DFT results

formula; symmetry; system; measured; method; remark; computed band-gap energy [eV]
monoclinic SbSO3F; P21/m; -; -; GW (G0W0 from HSE06); -; 6.15
orthorhombic BaYAgSe3; Cmcm; -; -; HSE06; -; 2.07
cubic antiperovskite Ba3SbN; -; -; -; HSE06; -; 0.49
Na2P3; Fmmm; -; -; HSE06; -; 0.64
SrFe2O4; P21; -; -; r2SCAN; -; 2.61
orthorhombic CdHg2S3; Cmc21; -; -; evGW0@r²SCAN; -; 0.75
rhombohedral PdCu2Cd2; R-3m; -; -; r2SCAN; -; 0.00
orthorhombic Zn11(CN2)10(OH)F; Imm2; -; -; r²SCAN+rVV10; -; 3.11
monoclinic dithallium tritelluride; Cc; -; Tl2Te3 (C2/c): band gap 0.7 eV (single crystal, conductivity and Hall effect); rVV10; -; 0.31
triclinic Sr16Cu8O23; P-1; -; -; r2SCAN; -; 0.96
monoclinic AgRhSe4; P2/m; -; -; HSE06; -; 0.00
rhombohedral FrKCl2; R-3m; (11-20) slab, d_slab = 11.7 Å; -; HSE06; -; 5.13
Ga3AlPAs3; P3m1; -; -; HSE06; -; 1.72
trigonal InTiSbO6; P-31c; -; -; HSE06; -; 4.28
KTaO3; Pm-3m; +1% uniaxial strain along [111]; unstrained KTaO3 (perovskite, Pm-3m): band gap 3.5 eV (approximate); r2SCAN; -; 2.60
monoclinic ScZrTe3; C2/m; -; -; HSE06; -; 0.00
scheelite-type barium tungstate; -; using the r²SCAN-relaxed structure; -; r²SCANh; -; 6.11
tetragonal LaIr2GeSi; I4mm; -; -; r2SCAN; -; 0.00
hexagonal AuNbSe2; P63/mmc; -; -; r2SCAN; -; 0.00
rocksalt scandium nitride; -; -; band gap 0.9 eV; HSE06; -; 0.92
Zr6InBi; Pm-3; -; -; r²SCAN+rVV10; -; 0.00
AgTaWO6; R3; -; -; HSE06; -; 3.08
ErMoO4F; P21/c; -; -; r2SCAN; 4f levels left out; 4.15
orthorhombic VPdSi; Pnma; -; -; HSE03; -; 0.00
spinel CuAl5S8; -; -; -; HSE06; -; 2.49
Rb4AgH5; R-3m; -; -; HSE06; -; 2.16
tetragonal Ti2Pd; P4/nmm; -; -; HSE06; -; 0.00
CdAlBiTe; Pmn21; -; -; r²SCANh; -; 0.92
monoclinic Ni(NH3)2Br2; C2/m; -; -; HSE06; -; 3.85
orthorhombic barium disilicide; Pnma; biaxially strained by +1.2% in the (100) plane; "unstrained BaSi2 (orthorhombic, BaSi2 type, Pnma): band gap 1.3 eV (300 K, indirect; one of two listed values)"; r2SCAN; -; 1.02
tetragonal scandium disilicide; I4/mmm; -; -; sX-LDA; -; 0.00
tetragonal Ag2PbSiO4; I-4; at 16 GPa; -; GW (G0W0 from PBEsol); -; 1.89